First-principles data

Compound & Space group & Case & lab value & Theory & Remark & Result \\
\hline
YSb3O9 & P21/m & at 600 K & - & r²SCAN & - & median MFP of heat-carrying phonons 29 nm; thermal-conductivity-weighted median phonon group velocity 3.3 km/s; median heat-carrier lifetime 7.2 ps \\
amorphous Y63Sc21Zr9Hf7 oxynitride with 25% N & - & - & - & r²SCAN+rVV10 & a learned potential made the glass & specific heat capacity in the harmonic approximation at 500 K 0.506 J g⁻¹ K⁻¹; specific heat capacity in the harmonic approximation at 600 K 0.519 J g⁻¹ K⁻¹ \\
Hf3TaS2Te5Se & Pm & - & - & rVV10 & - & volume per atom 28 Å^3/atom \\
orthorhombic Cu$_{7}$As & Pmmn & - & - & r²SCAN+rVV10 & - & hyperbolic bandwidth 0.00 eV; mean imaginary part of the interband dielectric function from 800 to 2500 nm 50 \\
rhombohedral Nb$_{3}$TaLi$_{4}$O$_{12}$ & R3 & V$_{O}$, site 9b at 0.01 0.38 0.47 & - & r²SCAN with HSE06 band edges & further charges may be stable & 0–0 transition energy for hole capture starting from charge state +1 4.08 eV; Franck–Condon shift for hole capture at charge +1 1.08 eV; mean phonon energy ħω for hole capture at q = +1 67 meV; Huang–Rhys factor (lower bound) for hole capture in the +1 charge state 16.1; peak photon energy emitted if hole capture by the +1 charge state is radiative 2.99 eV \\
Pnma YScO$_{3}$(100)/P31c Si$_{3}$N$_{4}$(10$\bar{1}$0) interface, coincidence cell 2 & - & - & - & r²SCAN+rVV10 & - & work of interfacial separation 3.67 J m⁻²; minimum distance across the interface d$_{min}$ 1.64 Å; interfacial dipole -3.10 eV \\
low-cristobalite gallium phosphate & - & - & GaPO4 (P3121): electronic permittivity = 2.57 (optical); GaPO4 (cristobalite type): refractive index = 1.56 (at 589 nm) & r²SCAN shifted to the HSE06 gap & - & n$_{∞}$ 1.55; ε$_{inf}$ 2.41; index of refraction at 589 nm 1.56; double refraction at long wavelengths 0.017; birefringence Δn at 589 nm 0.017; reciprocal dispersive power 75 \\
wurtzite GaN & P63mc & Mn on Ga's site next to interstitial N & - & r²SCAN & - & (+1/+2) double donor level above the valence band 0.37 eV; (0/+1) donor level above the valence band 0.68 eV; acceptor ionization energy (-1/0) 2.09 eV \\
tetragonal Fe$_{2}$ThB$_{2}$ & I4/mmm & - & - & r²SCAN & - & net magnetic moment μ 0.0 Bohr magnetons per atom \\
Pnma LaCrO3(001) on R-3c LaAlO3(10-14) & - & - & - & r²SCAN+rVV10 & - & work of interfacial separation 3.87 J m⁻²; minimum distance across the interface d$_{min}$ 1.89 Å; interfacial dipole -0.12 eV \\
HfTiNi2Cu2Ga2 & P-4m2 & - & - & r²SCAN & - & 3d orbital population per Cu atom (occupied states) 9.7; copper 3d band centre (filled states only, Fermi level at zero) -3.72 eV; 4s orbital population per Ga atom (occupied states) 1.2; gallium 4s band centre (filled states only, Fermi level at zero) -7.55 eV; 4p orbital population per Ga atom (occupied states) 2.8; gallium 4p band centre (filled states only, Fermi level at zero) -3.50 eV \\
Chevrel phase Mo$_{6}$LiS$_{8}$ & - & - & - & r²SCAN & - & Mo 4d projected DOS at the Fermi level (states/eV per Mo atom) 0.92; S 3p projected DOS at the Fermi level (states/eV per S atom) 0.24 \\
triclinic Ag$_{3}$Ni$_{4}$Ru & P1 & - & - & PET-OMat-S (machine-learned potential) & - & volume per atom 14 Å^3/atom \\
monoclinic IrSr$_{2}$Si$_{2}$ & C2/m & - & - & r²SCAN & - & 5d orbital population per Ir atom (occupied states) 8.2; iridium 5d band centre (filled states only, Fermi level at zero) -3.13 eV; 3p orbital population per Si atom (occupied states) 3.3; silicon 3p band centre (filled states only, Fermi level at zero) -2.59 eV \\
RbHgF4 & C2/c & - & - & r²SCAN & - & DOS effective mass m$_{d}$* of the conduction band 23 m₀; conduction-band effective DOS at 300 K 2.9e+21 per cm³; gap to the next-higher conduction band in the same spin channel 0.00 eV; effective mass (holes) 16 m₀; hole density-of-states effective mass 10 m₀; valence-band effective DOS at 300 K 8.1e+20 per cm³ \\
orthorhombic VCuK$_{2}$Se$_{4}$ & Fddd & - & - & r²SCAN+rVV10 and r²SCAN & - & electron Fröhlich parameter α$_{e}$ 2.43; conduction-band polaron binding energy 45 meV; electron polaron effective mass 3.1 m₀; hole Fröhlich coupling constant 2.33; hole polaron binding energy 43 meV; hole polaron effective mass 2.5 m₀ \\